Q: What does r²SCAN give for CuHfSn2S5 (space group Cmc21)?
A: The density of electronic states at εF is 0.42 per eV per atom.

Task: estimate the r²SCAN result for Au₄La₂GeSi₃ (space group P4̄m2, #115).
Answer: elastic stiffness constant C11 155 GPa, elastic stiffness constant C12 86.2 GPa, elastic stiffness constant C13 94.8 GPa, elastic stiffness constant C33 155 GPa, elastic stiffness constant C44 50.5 GPa and elastic stiffness constant C66 43.5 GPa

Q: What does r²SCAN+rVV10 give for a (010)-oriented surface of Ba₂GeP₂ (space group P2₁/c, #14) (outermost layer Ge, subsurface 2 P)?
A: The scalar surface stress ½ Tr f (positive if tensile) is 0.4 N/m.

Q: What does r²SCAN+D3(BJ)-ATM give for LuNaSb₂O₆ (space group R3, #146)?
A: The me* is 0.48 m_e.

Q: What does r²SCAN give for HfScP₂ (space group R3̄m, #166)?
A: The heat of formation is -1.6 eV/atom.

Task: estimate the DFT-LDA result for ErHg2Cd (space group Fm-3m).
Answer: shear modulus 27 GPa and Young's modulus (Y) 74 GPa

Q: What does r²SCAN+U give for NaAgFeCl4 (space group I212121)?
A: The heat of formation is -1.3 eV/atom.

Q: What does r²SCAN give for KAsO₂ (space group Pbcm, #57)?
A: The strongest infrared line wavenumber is 514 1/cm, the IIR of the strongest band is 579 km/mol, the infrared intensity sum is 1913 km/mol and the highest infrared-active longitudinal optical mode frequency is 860 1/cm.

As measured, SiO2 (P42/mnm) has an optical gap of 8.75 eV (single crystal, 290 K, optical absorption threshold).
Task: estimate the GW (G0W0 from r²SCAN) result for high cristobalite (SiO₂).
Answer: computed Eg (direct) 9.31 eV, renormalisation factor Z at the valence-band maximum 0.83 and renormalisation factor Z at the conduction-band minimum 0.90

Task: estimate the r²SCAN+rVV10 result for VFr₄S₄ (space group P4₂/nmc, #137).
Answer: computed Eg (direct) 0.44 eV and computed Eg^SOC 0.27 eV

Q: What does r²SCAN give for Cs₄OHI₃ (space group P4mm, #99)?
A: The bulk elastic modulus is 12 GPa.

Q: What does r²SCAN+rVV10 give for C₁₁H₁₈EuI₂N₄O₃ (space group P1̄, #2)?
A: The elastic stiffness constant C45 is 2.3 GPa, the elastic stiffness constant C46 is 2.7 GPa and the elastic stiffness constant C56 is 0.7 GPa.

Task: estimate the r²SCAN result for Mg on Ti's site next to Mg on Ti's site in anatase TiO2 (space group I41/amd).
Answer: binding energy of the complex (energy released on pairing) for Mg_Ti[2−] + Mg_Ti[2−] ⇌ (Mg_Ti–Mg_Ti)[4−] -0.43 eV

Q: What does HSE give for Sr3Mn2WO9 (space group P-3m1)?
A: The maximum absolute site-projected moment within Mn spheres is 3.49 μB.

Task: estimate the r²SCAN+rVV10 with HSE06 band edges result for substitutional F on the O site (F_O) in C₂H₁₀N₂O₆P₂Zn₂ (space group P2₁/c, #14) (4e (0.43, 0.73, 0.2)).
Answer: E_ZPL (hole capture, initial charge -1) 3.85 eV, reorganisation energy λ for hole capture by a centre of charge -1 1.44 eV, ⟨ħω⟩ (h⁺ capture, initial q = -1) 77 meV, classical hole capture barrier (q = -1) 1.00 eV, luminescence band maximum for radiative capture of a hole by the defect with charge -1 2.40 eV and FWHM at 300 K of the luminescence from hole capture by a centre of charge -1 0.82 eV

Task: estimate the r²SCAN result for ZnFe₃C (space group R3̄m, #166).
Answer: average Bader charge of Fe 0.52 e, average Bader charge of Zn -0.05 e and average Bader charge of C -1.50 e

Task: estimate the r²SCAN shifted to the HSE06 gap result for WCs₂O₄ (space group Pnma, #62).
Answer: direct-transition absorption onset at α = 1 × 10⁴ cm⁻¹ 6.66 eV, computed absorption onset energy minus bandgap 0.26 eV, direct-transition absorption onset at α = 10 × 10⁴ cm⁻¹ 6.73 eV, direct absorption coefficient at 589 nm 0.00 per μm and theoretical maximum power conversion efficiency of a 0.5 μm thick solar cell from direct absorption 0.0 %

Task: estimate the r²SCAN+rVV10 with HSE06 band edges result for cubic RbF(100) on tetragonal Bi₂OS₂(001).
Answer: band offset VBM(RbF) − VBM(Bi₂OS₂) -3.36 eV and band offset CBM(RbF) − CBM(Bi₂OS₂) 3.44 eV

Task: estimate the r²SCAN result for RhLaGeF (space group P4/nmm, #129).
Answer: density of electronic states at εF 0.53 per eV per atom

Task: estimate the HLE16 result for Zn₂CsRbAsP (space group C2/m, #12).
Answer: me* 0.14 m_e

Measurements on Ta2Sr2O7 (Cmcm) find a band gap of 4.6 eV.
Q: What does r²SCAN give for Ta₂Sr₂O₇ (space group C2/m, #12)?
A: The computed Eg is 5.1 eV.

Task: estimate the r²SCAN+rVV10 result for a-Al₀.₂₅Pb₀.₁₆Si₀.₀₇Te₀.₅₂O₁.₇₁₅ (remark: a learned potential made the glass).
Answer: volumetric mass density 5.364 g/cm3, Young's modulus (Y) 50.296 GPa, mean cation coordination number 4.359, mean bond length ⟨d⟩ 2.018 Å and formation energy -1.764 eV/atom

Task: estimate the r²SCAN result for GaIr₅Ti₂B₂ (space group P4/mbm, #127).
Answer: Ti 3d contribution to N(EF) in states per eV per Ti atom 0.61, Ir 5d contribution to N(EF) in states per eV per Ir atom 0.37, Ga 4s contribution to N(EF) in states per eV per Ga atom 0.042, Ga 4p contribution to N(EF) in states per eV per Ga atom 0.098 and B 2p contribution to N(EF) in states per eV per B atom 0.065

Task: estimate the r²SCAN+rVV10 result for C6H16Ag2Cl4N2 (space group P21/c).
Answer: E above hull 81 meV/atom, cohesion energy 3.87 eV/atom and ρ_calc 2.47 g/cm3

Task: estimate the r²SCAN result for Al₃InAu₂ (space group P4̄m2, #115).
Answer: computed Eg^SOC 0.00 eV

Task: estimate the r²SCAN result for α-AlLiH₄.
Answer: hydrostatic pressure coefficient of the energy gap -92.0 meV/GPa, computed hydrostatic deformation potential of the gap (dE_g/dlnV) 1.35 eV, computed dE_g^dir/d ln V 2.47 eV and bulk modulus of elasticity 14.7 GPa

Task: estimate the r²SCAN result for D022 VPt3 (space group I4/mmm) (spins alternating (101) planes) (remark: doubtful: it includes the strain energy of another functional's geometry).
Answer: energy relative to the ferromagnetically initialized configuration 64.42 meV per V atom

Task: estimate the WC+SOC result for rock-salt ScSe (space group Fm-3m) (+1.5% biaxial strain in the (110) plane).
Answer: density of states within about 0.2 eV of the Fermi energy 0.648 states/eV per atom and ⟨vF⟩ 6.194 10⁵ m/s

Q: What does r²SCAN+rVV10 give for GaInSr₂Te₅ (space group Cmc2₁, #36)?
A: The electron DOS effective mass is 0.49 m_e, the effective conduction band density of states (300 K) is 8.6e+18 per cm³, the energy separation to the next conduction band is 0.26 eV, the hole mass is 0.91 m_e, the effective hole mass for density of states calculations is 1.2 m_e and the VB effective density of states at 300 K is 3.3e+19 per cm³.

Q: What does r²SCAN+rVV10 give for Y₆As₂PTe₃ (space group C2/m, #12)?
A: The average interband ε₂ between 800 and 2500 nm is 5.3.

Task: estimate the r²SCAN result for Al₆Ru₅Fe (space group Immm, #71).
Answer: elastic stiffness constant C44 143 GPa, elastic stiffness constant C55 105 GPa and elastic stiffness constant C66 127 GPa

Task: estimate the r²SCAN result for AgSc₄ (space group I4/mmm, #139).
Answer: net magnetic moment μ 0.7 μ_B/atom